{"compound": "VCoB", "space_group": "Cmcm, #63", "method": "DFT-r2SCAN", "formation enthalpy [eV/atom]": -0.5}
{"compound": "vacancy-ordered double perovskite Rb2TeCl6", "system": "-2.4% (001) biaxial strain", "method": "DFT (LDA)", "conduction-band effective mass [mₑ]": 0.43}
{"compound": "cubic spinel MgV2O4", "method": "r2SCAN+rVV10", "magnetic moment [Bohr magnetons per atom]": 0.0}
{"compound": "ordered Hf0.5Ti1.5N", "space_group": "Amm2, #38", "method": "DFT-r2SCAN", "near-Fermi-level density of states (DOS, window half-width ≈ 0.2 eV) [states/eV per atom]": 0.437, "shear modulus (VRH average) [GPa]": 115.0, "VRH Young's modulus [GPa]": 291.8, "intraband plasma frequency ωp (isotropic average) [eV]": 3.769, "(ρλ)_avg over directions [10⁻¹⁶ Ω m²]": 14.05, "Voigt-Reuss-Hill Poisson ratio ν_VRH": 0.269}
{"compound": "β-NaFeO2-type CdGeN2", "method": "DFT-r2SCAN", "mean atomic volume [Å³/atom]": 13}
{"compound": "RbWO3", "space_group": "Pm-3m, #221", "method": "DFT-r2SCAN", "density ρ [g/cm³]": 8.44, "energy relative to competing phases [meV per atom]": 83, "cohesive energy (E_coh) [eV/atom]": 5.67, "electronic DOS g(EF) [per eV per atom]": 0.20}
{"compound": "TlBi2O4I", "space_group": "P4/mmm", "method": "DFT-HSE06", "calculated electronic band gap [eV]": 2.2}
{"compound": "BaP2N4", "space_group": "P6322, #182", "method": "DD-r2SCANH with spin-orbit coupling", "Eg^dir − Eg (DD-r2SCANH) [eV]": 0.16}
{"compound": "ordered Sc0.5Al0.5N", "space_group": "R-3m, #166", "system": "+1.6% (0001) biaxial strain", "method": "DFT (LDA)", "direction-averaged hole mass mh (harmonic mean) [mₑ]": 0.485, "ΔE vs. the undeformed cell [meV per atom]": 8.658, "mean in-plane normal stress in the tension-positive convention [GPa]": 8.887}
{"compound": "KN3", "space_group": "P4/mmm", "method": "DFT-HSE06", "calculated lowest direct bandgap [eV]": 4.87}
{"compound": "fluorite-type SrF2", "system": "-3.6% (001) biaxial strain", "method": "PET-OMat-S (machine-learned potential)", "ΔE vs. the undeformed cell [meV per atom]": 18.12, "mean in-plane normal stress in the tension-positive convention [GPa]": -4.978}
{"compound": "SbCl3", "space_group": "P63/mmc, #194", "experiment": "SbCl3 (Pnma): formation enthalpy = -0.9903 eV/atom (298.15 K)", "method": "HSE06+D3", "formation enthalpy [eV/atom]": -0.8}
{"compound": "NaCl-type SnTe", "method": "vdW-DF3-opt2", "magnetic moment [Bohr magnetons per atom]": 0.0}
{"compound": "CuAu-ordered Ga0.5Al0.5N", "method": "PET-OMAD-S (machine-learned potential)", "formation enthalpy [eV/atom]": -1.0}
{"compound": "Li4BaP2", "space_group": "R-3m", "method": "DFT-r2SCAN", "magnetic moment [Bohr magnetons per atom]": 0.0}
{"compound": "ThCu2H2", "space_group": "P6/mmm", "system": "neutral Cu vacancy, 30-atom cell", "method": "DFT-PBEsol", "near-Fermi-level density of states (DOS, window half-width ≈ 0.4 eV) [states/eV per atom]": 0.452}
{"compound": "Ba2Co2O5", "space_group": "Pba2", "method": "r2SCAN+U", "calculated lowest direct bandgap [eV]": 1.62}
{"compound": "AgMgInCl6", "space_group": "P312, #149", "method": "optB86b-vdW", "magnetic moment [Bohr magnetons per atom]": 0.0}
{"compound": "β-Ge3N4", "space_group": "P63/m, #176", "system": "+2% (0001) biaxial strain", "experiment": "Ge3N4 (phase not stated): static permittivity = 6.5 (film)", "method": "DFT-PBEsol", "static relative permittivity": 10}
{"compound": "hexagonal diamond Si", "space_group": "P63/mmc, #194", "method": "GFN1-xTB (tight binding)", "energy relative to the diamond cubic phase [meV per atom]": 17.49}
{"compound": "cubic LaH2", "system": "-1.5% (001) biaxial strain, out-of-plane dimension fixed", "experiment": "unstrained LaH2 (Fm-3m): resistivity = 30 μΩ cm (295 K)", "method": "DFT-r2SCAN", "phonon resistivity ρph perpendicular to c at T = 300 K [uOhm cm]": 19.79, "300 K lattice-scattering resistivity along c [uOhm cm]": 20.78, "EPC constant λ": 0.252, "electron mean free path λ (300 K) [nm]": 8.553}
{"compound": "TiTaN2", "space_group": "P-3m1, #164", "method": "DFT-PBEsol", "lowest optical phonon frequency at Γ (imaginary shown as negative) [1/cm]": 194.4, "phonon resistivity ρph perpendicular to c at T = 300 K [uOhm cm]": 19.09, "300 K lattice-scattering resistivity along c [uOhm cm]": 40.91, "EPC constant λ": 0.504, "electron mean free path λ (300 K) [nm]": 4.287}
{"compound": "La2NF", "space_group": "R-3m", "method": "DFT-PBEsol", "ratio of the resistivity along the least conductive direction to that along the most conductive": 2.88, "lowest principal resistivity ρ_min at 300 K (phonon scattering only) [uOhm cm]": 16.30, "resistivity of a square wire of width 8 nm at 300 K [uOhm cm]": 30.9, "Drude relaxation time at 300 K [fs]": 12.3, "plasma frequency (PBEsol) [eV]": 4.37, "Ziman resistivity ρe-ph at T = 77 K [uOhm cm]": 3.12}
{"compound": "Tl4ZrS4", "space_group": "P-1, #2", "experiment": "volume = 26.31 Å³/atom (296 K, diffraction)", "method": "r2SCAN+rVV10", "mean atomic volume [Å³/atom]": 26}